First-principles data

Within r²SCAN, Mg3MoN4 (space group Pmn21) is found to have an a-axis electron effective mass of 2.4 m_e, an electron m* (∥ c) of 2.8 m_e and an electron effective mass along b of 12 m_e. BaInAs (space group Pnma) was studied in r2SCAN+rVV10, where its closest In–As contact distance equals 2.69 Å and its closest Ba–As contact distance equals 3.24 Å. Ba3ZrV2O9 (space group C2) was studied in r2SCAN+U, where its electron density-of-states effective mass equals 3.3 m_e, its CB effective density of states at 300 K equals 1.5e+20 cm⁻³, its spacing of the two lowest conduction bands in the spin channel of the CBM equals 0.04 eV, its effective mass (holes) equals 5.9 m_e, its valence-band density-of-states effective mass equals 7.7 m_e and its effective density of states in the valence band at 300 K equals 5.3e+20 cm⁻³. Within r²SCAN, Y2AgGa3 (space group Fmmm) is found to have a C_abs/V of a small sphere in water (400–700 nm) of 18 μm²/μm³ and a C_abs/V of a small sphere in water (700–1350 nm) of 6.4 μm²/μm³. Within r2SCAN+rVV10, CaIn2As2 (space group P63/mmc) is found to have a G-modulus of 34.6 GPa, a modulus of elasticity in tension of 86.0 GPa, a ν of 0.24, a mass density of 5.27 g/cm^3, a modulus of hydrostatic compression of 55.3 GPa and a Ranganathan–Ostoja-Starzewski anisotropy index of 0.05. Within r²SCAN, WReB4 (space group Pmma) is found to have a TDDFT reflectance at 58.4 nm of 51.2 %, a TDDFT reflectance at 30.4 nm of 0.66 %, an attenuation length at a wavelength of 58.4 nm from time-dependent DFT of 5.5 nm and an attenuation length at a wavelength of 30.4 nm from time-dependent DFT of 30.4 nm. Within r2SCAN+U, CuCd(AsO4)(OH) (space group Pnma) is found to have an As quadrupolar coupling constant CQ (absolute value) of 41.5 MHz and a maximum arsenic nuclear quadrupole resonance (NQR) frequency of 20.8 MHz. Within OFR2, CsCl-type nickel titanium is found to have a V/N of 13.2 Å³/atom. In experiments on TiNi (P21/m), the volume is 13.70 Å³/atom (diffraction). La3Pd6Ga2 (space group Im-3m) was studied in r²SCAN, where its incompressibility equals 78 GPa. Within r2SCAN+rVV10, C4H24Cl7LuN4 (space group Pba2) is found to have a mean Bader charge on nitrogen atoms of -1.13 e, a mean Bader charge on hydrogen atoms of 0.28 e, a mean Bader charge on lutetium atoms of 2.12 e, a mean Bader charge on carbon atoms of 0.26 e and a mean Bader charge on chlorine atoms of -0.76 e. MgTi2VO6 (space group R3) was studied in r2SCAN+U, where its avg. spin mag. moment per V (own + induced) equals 3 μ_B. Within HSE06, a Na interstitial defect in a-Al50N50 (average over sites) (remark: this method failed its lab check in oxides; a learned potential made the glass; the carrier often lies away from the defect) is found to have a (1+/0) level relative to the valence band maximum of 3.07 eV and a (1+/0) level's depth below the conduction band minimum of 0.45 eV.